CuGaCrSe₄ [P4₁22, #91] was studied in DFT-HSE06, where its calculated band gap equals 0.0 eV.
Within DFT-HSE06, SrYAuS₃ [Cmcm, #63] is found to have a calculated band gap of 2.6 eV.
Within HSE06+D3(BJ), PtTa₂Te₆ [C2/m, #12] (fixed PtV₂Te₆ cell) is found to have a calculated band gap of 0.0 eV.
scheelite strontium tungsten oxide [I4₁/a, #88] (+1.6% [110] uniaxial strain, lateral dimensions fixed) was studied in SCAN0, where its calculated band gap equals 7.1 eV.
Within DFT-HSE06, Ba₂NF [R-3m, #166] is found to have a calculated band gap of 1.9 eV.
Within DFT-HSE06, CaMgSn [P63mc] is found to have a calculated band gap of 0.0 eV.
Within DFT-r2SCAN, RhPdCuIn [F-43m, #216] is found to have a calculated band gap of 0.0 eV.
Within DFT-r2SCAN, GeW2Se4S [P3m1] is found to have a calculated band gap of 1.2 eV.
C₂₀H₁₂N₂O₂ [P-1, #2] was studied in DFT-HSE06, where its calculated band gap equals 2.0 eV.
Within DFT-HSE06, a random substitutional alloy of Ag₀.₃₇₅Cu₀.₆₂₅AlS₂ [I-42d, #122] is found to have a calculated band gap of 3.0 eV.
Within DFT-HSE06, Cs₃Rb₃MnCl₈ [R-3m, #166] is found to have a calculated band gap of 4.7 eV.
SrTeO₃ (strontium tellurite) [P2₁/c, #14] was studied in GW (G0W0 from r2SCAN), where its calculated band gap equals 6.0 eV.
The (10-10) surface of HfNb₂C₃ [P-3m1, #164] (8.3 Å thick film) was studied in MS-PBEl, where its calculated band gap equals 0.0 eV.
Na₂CrIr₂S₆ [C2/m, #12] was studied in DFT-HSE06, where its calculated band gap equals 0.1 eV.
Sc₂O₃ (scandium sesquioxide) [Pbcn, #60] was studied in DD-r2SCANH, where its calculated band gap equals 6.3 eV. Experimentally, Sc2O3 (cubic, Ia-3) has a band gap of 6.0 eV.
LuIn3C3 [P63/mmc] was studied in WC, where its calculated band gap equals 0.3 eV.
Within r2SCAN+rVV10, KAuSe2 [P4/mbm] is found to have a calculated band gap of 1.0 eV.
ScMg₂Zr [P4mm, #99] was studied in DFT-r2SCAN, where its calculated band gap equals 0.0 eV.
Ca2Pt3ZnSi4 [P-4m2] was studied in DFT-r2SCAN, where its calculated band gap equals 0.0 eV.
TiSTe [I212121] was studied in r2SCANh, where its calculated band gap equals 1.1 eV.
UPS [P4/nmm, #129] was studied in DFT-r2SCAN, where its calculated band gap equals 0.0 eV. Experimentally, it has a band gap of 0 eV (a metal, no gap).
NpCl₅ (neptunium(V) chloride) [I4/m, #87] was studied in r2SCAN+rVV10, where its calculated band gap equals 1.2 eV.
AgPbInF₆ [P4₂nm, #102] was studied in DFT-HSE06, where its calculated band gap equals 4.8 eV.
Within HSE06+D3, Tl₂Te (thallous telluride) [P-3m1, #164] is found to have a calculated band gap of 0.1 eV.